Within r2SCAN meta-GGA, Cs4KH5 [R-3m] is found to have a unit cell dimension a of 4.390 Å, a lattice parameter c of 54.48 Å, a volumetric mass density of 3.155 g/cc and a mean nearest-neighbour distance of 3.097 Å. Within AM05, orthorhombic Lu1 Ni1 [Pnma] is found to have a unit cell dimension a of 6.817 Å, a cell parameter along the b axis of 4.015 Å and a lattice parameter c of 5.264 Å. Within DFT-LDA, AgNbO3 [Pbcm] is found to have a unit cell dimension a of 5.445 Å, a cell parameter along the b axis of 5.538 Å and a lattice parameter c of 15.385 Å. Experiment gives AgNbO3 (Pbcm) a = 5.546, b = 5.603, c = 15.636 Å (292 K, diffraction, on the paper's own axes). A N-on-O substitution (N_O) (site 2 of 6) in orthorhombic Mg1 O5 Sc1 Ta1 [Amm2] (sublattice concentration 1/30) was studied in HSE06 hybrid DFT, where its unit cell dimension a equals 10.23 Å, its cell parameter along the b axis equals 3.885 Å, its lattice parameter c equals 10.18 Å, its doped-site bond distance d_avg, averaged over the 4 nearest neighbours equals 2.215 Å and its volume change per atom equals 0.498 %. Within r2SCAN+D3(BJ), a Pb-on-Sb substitution (Pb_Sb) (next to 6 Se) in rhombohedral Sb2 Se2 Te1 [R3m] (sublattice concentration 1/14) is found to have a unit cell dimension a of 4.112 Å, a lattice parameter c of 29.69 Å, a doped-site bond distance d_avg, averaged over the 6 nearest neighbours of 3.043 Å and a volume change per atom of 0.393 %. jeppeite (K₂Ti₆O₁₃) was studied in HSE06 hybrid DFT, where its unit cell dimension a equals 15.647 Å, its cell parameter along the b axis equals 3.775 Å, its lattice parameter c equals 9.107 Å and its interaxial angle β equals 100.11 deg. Within r2SCAN meta-GGA, Te substituting for Zr (8-fold site) in Zr3GeO8 [I-42m] (1 in 6) is found to have a unit cell dimension a of 5.041 Å, a lattice parameter c of 10.65 Å, a doped-site bond distance d_avg, averaged over the 8 nearest neighbours of 2.298 Å and a volume change per atom of 2.360 %. Within HSE06 hybrid DFT, rhombohedral Hg2 Mg2 S5 Zn1 [R3m] is found to have a unit cell dimension a of 4.045 Å, a lattice parameter c of 49.58 Å, a volumetric mass density of 4.788 g/cc, a mean nearest-neighbour distance of 2.455 Å, a minimum first-shell distance around Mg of 2.449 Å and a longest Mg bond length in the first coordination shell of 2.458 Å. Within r2SCAN meta-GGA, triclinic S8 V9 [P1] is found to have a unit cell dimension a of 6.421 Å, a cell parameter along the b axis of 6.460 Å, a lattice parameter c of 6.508 Å, a volumetric mass density of 4.688 g/cc and a mean nearest-neighbour distance of 2.348 Å. orthorhombic Al1 B4 Mn3 [Pmmm] was studied in DFT (PBEsol), where its unit cell dimension a equals 2.796 Å, its cell parameter along the b axis equals 2.917 Å, its lattice parameter c equals 8.103 Å, its volumetric mass density equals 5.905 g/cc, its mean nearest-neighbour distance equals 1.952 Å and its minimum first-shell distance around B equals 1.727 Å. monoclinic Se4 Te2 V3 [Cm] (ε_[010] = -1%, uniaxial) was studied in r2SCAN+D3(BJ), where its unit cell dimension a equals 13.86 Å, its cell parameter along the b axis equals 3.364 Å, its lattice parameter c equals 8.795 Å, its volumetric mass density equals 6.302 g/cc, its mean nearest-neighbour distance equals 2.468 Å and its minimum first-shell distance around Te equals 2.549 Å. Within r2SCAN meta-GGA, a Sb-on-Sc substitution (Sb_Sc) in cubic C3 Sc4 [I4̄3d] (sublattice concentration 1/16) is found to have a unit cell dimension a of 7.246 Å, a doped-site bond distance d_avg, averaged over the 3 nearest neighbours of 2.194 Å and a volume change per atom of 1.727 %. Within r2SCANh, monoclinic B2S3 [P21/c] is found to have a unit cell dimension a of 4.160 Å, a cell parameter along the b axis of 10.810 Å, a lattice parameter c of 19.036 Å and an interaxial angle β of 96.33 deg. A Ni-on-Fe substitution (Ni_Fe) in tetragonal Co9 Fe2 Mn1 [P4/mmm] (12.5% Ni-doped) was studied in r2SCAN meta-GGA, where its unit cell dimension a equals 2.510 Å, its lattice parameter c equals 21.35 Å, its doped-site bond distance d_avg, averaged over the 12 nearest neighbours equals 2.510 Å and its volume change per atom equals -0.414 %. Within r2SCAN meta-GGA, a S-on-O substitution (S_O) in cubic Ca1 Cu3 O12 Sn4 [Im3̄] (sublattice concentration 1/24) is found to have a unit cell dimension a of 7.739 Å, a doped-site bond distance d_avg, averaged over the 3 nearest neighbours of 2.273 Å and a volume change per atom of 2.945 %. Within r2SCAN meta-GGA, KLiS [P63/mmc] is found to have a unit cell dimension a of 4.195 Å and a lattice parameter c of 8.953 Å. Within r2SCAN meta-GGA, a S-on-B substitution (S_B) in orthorhombic B2 Ni1 W2 [Immm] (sublattice concentration 1/14) is found to have a unit cell dimension a of 3.213 Å, a cell parameter along the b axis of 4.571 Å, a lattice parameter c of 7.082 Å, an average distance from the dopant site to its nearest neighbor of 2.121 Å and a volume change per atom of 1.634 %. benitoite (BaTiSi₃O₉) was studied in HSE06+D3, where its unit cell dimension a equals 6.600 Å and its lattice parameter c equals 9.732 Å. As measured, it has a = 6.6, c = 9.71 Å (benitoite). orthorhombic As1 Co1 Mg1 [Pnma] was studied in r2SCAN meta-GGA, where its unit cell dimension a equals 6.420 Å, its cell parameter along the b axis equals 3.928 Å, its lattice parameter c equals 6.868 Å, its volumetric mass density equals 6.064 g/cc, its mean nearest-neighbour distance equals 2.473 Å and its minimum distance between any two atoms equals 2.346 Å. Within HSE06 hybrid DFT, trigonal Lu2 O2 Te1 [P3̄m1] is found to have a unit cell dimension a of 3.824 Å, a lattice parameter c of 7.086 Å, a volumetric mass density of 9.428 g/cc, a mean nearest-neighbour distance of 2.394 Å, a minimum first-shell distance around Lu of 2.218 Å and a longest Lu bond length in the first coordination shell of 2.271 Å. tetragonal C2 Ge3 La2 Si1 W4 [I4mm] (ε_[110] = +1.6%, uniaxial) was studied in r2SCAN meta-GGA, where its unit cell dimension a equals 6.042 Å, its lattice parameter c equals 11.17 Å, its volumetric mass density equals 10.45 g/cc, its mean nearest-neighbour distance equals 2.357 Å, its minimum first-shell distance around Si equals 2.500 Å and its longest Si bond length in the first coordination shell equals 2.595 Å. Within r2SCAN meta-GGA, tetragonal Al2 Au1 Cu1 Ta8 [P422] is found to have a unit cell dimension a of 6.364 Å, a lattice parameter c of 5.058 Å, a volumetric mass density of 14.28 g/cc, a mean nearest-neighbour distance of 2.616 Å and an average nearest-neighbor distance around Al (CN = 10) of 2.683 Å. Within HSE06 hybrid DFT, Be substituting for Mg (next to 4 Se) in Mg2Zn3SSe4 [Imm2] (1 in 10) is found to have a unit cell dimension a of 4.033 Å, a cell parameter along the b axis of 4.044 Å, a lattice parameter c of 28.56 Å, a doped-site bond distance d_avg, averaged over the 4 nearest neighbours of 2.274 Å and a volume change per atom of -1.693 %. Within HSE06 hybrid DFT, AgGaSTe [Cc] is found to have a unit cell dimension a of 8.594 Å, a cell parameter along the b axis of 8.614 Å, a lattice parameter c of 6.923 Å, a volumetric mass density of 5.386 g/cc, a mean nearest-neighbour distance of 2.454 Å and a ∠(a, c) of the conventional cell of 125.8 deg. Within DFT (PBEsol), HfCr4Al3 [P4/mmm] is found to have a unit cell dimension a of 3.068 Å, a lattice parameter c of 12.21 Å, a volumetric mass density of 6.755 g/cc and a mean nearest-neighbour distance of 2.634 Å. scheelite-type LiGdF₄ was studied in DFT-LDA, where its unit cell dimension a equals 5.108 Å and its lattice parameter c equals 10.753 Å. Within r2SCAN meta-GGA, rhombohedral In2 N5 Sc2 Y1 [R3̄m] ((0001) in-plane biaxial strain of -2.25%) is found to have a unit cell dimension a of 3.238 Å, a lattice parameter c of 40.15 Å, a volumetric mass density of 6.537 g/cc, a mean nearest-neighbour distance of 2.287 Å, a minimum first-shell distance around Sc of 2.249 Å and a longest Sc bond length in the first coordination shell of 2.277 Å. tetragonal Cr1 Fe1 V1 [P4/nmm] was studied in DFT (PBEsol), where its unit cell dimension a equals 2.852 Å, its lattice parameter c equals 8.470 Å, its volumetric mass density equals 7.654 g/cc and its mean nearest-neighbour distance equals 2.428 Å. Within r2SCAN meta-GGA, monoclinic Al8 Co1 Ir1 Pt4 [C2/m] ((010) in-plane biaxial strain of -0.8%) is found to have a unit cell dimension a of 13.75 Å, a cell parameter along the b axis of 4.223 Å, a lattice parameter c of 7.208 Å, a volumetric mass density of 10.05 g/cc, a mean nearest-neighbour distance of 2.508 Å and a minimum first-shell distance around Co of 2.541 Å. Within DFT (PBEsol), CoIn2TiO6 [R3] (+2.25% biaxial strain in the (0001) plane) is found to have a unit cell dimension a of 5.405 Å, a lattice parameter c of 13.69 Å, a volumetric mass density of 6.220 g/cc, a mean nearest-neighbour distance of 2.003 Å, a minimum first-shell distance around Ti of 1.914 Å and a longest Ti bond length in the first coordination shell of 2.097 Å. In2Ga3Al3As8 [P3m1] was studied in HSE06 hybrid DFT, where its unit cell dimension a equals 4.076 Å, its lattice parameter c equals 26.88 Å, its volumetric mass density equals 4.806 g/cc, its mean nearest-neighbour distance equals 2.480 Å, its minimum first-shell distance around Al equals 2.469 Å and its longest Al bond length in the first coordination shell equals 2.483 Å. Within r2SCAN meta-GGA, Ga7N2As3Sb2 [R3m] (at 1 GPa) is found to have a unit cell dimension a of 3.860 Å, a lattice parameter c of 67.43 Å, a volumetric mass density of 5.635 g/cc, a mean nearest-neighbour distance of 2.270 Å, a minimum first-shell distance around N of 1.929 Å and a longest N bond length in the first coordination shell of 1.943 Å.